Simulation summary

At the r2SCAN level, LaYRh4Si4 (space group P4/mmm) shows a mean Bader basin volume (La) of 20.2 Å³, a mean Bader basin volume (Y) of 14.8 Å³, a mean Bader basin volume (Rh) of 19.0 Å³ and a mean Bader basin volume (Si) of 14.6 Å³.
At the r2SCAN level, AlB2-type hafnium diboride (space group No. 191) shows a volume of 9.9 Å³ per atom. In experiments on HfB2 (P6/mmm), the volume is 9.90 Å³/atom (diffraction).
According to r2SCAN with HSE06 band edges, the point defect Al_Ti in MgAl2TiO6 (space group No. 146) (under the most favorable growth conditions for the defect) has a formation energy with Fermi level at valence band top (charge +2) of 0.99 eV and a formation energy with Fermi level at valence band top (charge -1) of 2.84 eV.
According to r2SCAN, Mo2Co3Ni (space group No. 187) has a lowest optical phonon at the zone centre (negative if imaginary) of 67.28 cm⁻¹.
According to HSE06, ordered MgMnSi0.75Ge0.25 (space group No. 107) ([110] axis strained uniaxially by +1%) (remark: not the ground state) has a calculated band gap of 0.00 eV.
At the r2SCAN level, RhPd2Sb4 (space group No. 12) shows a bulk modulus of 105 GPa.
According to r2SCAN, stannite-type CZGSe has a net moment of 0.00 μB per atom.
According to LDA, GeI3 (space group No. 148) has a calculated smallest direct gap of 1.878 eV.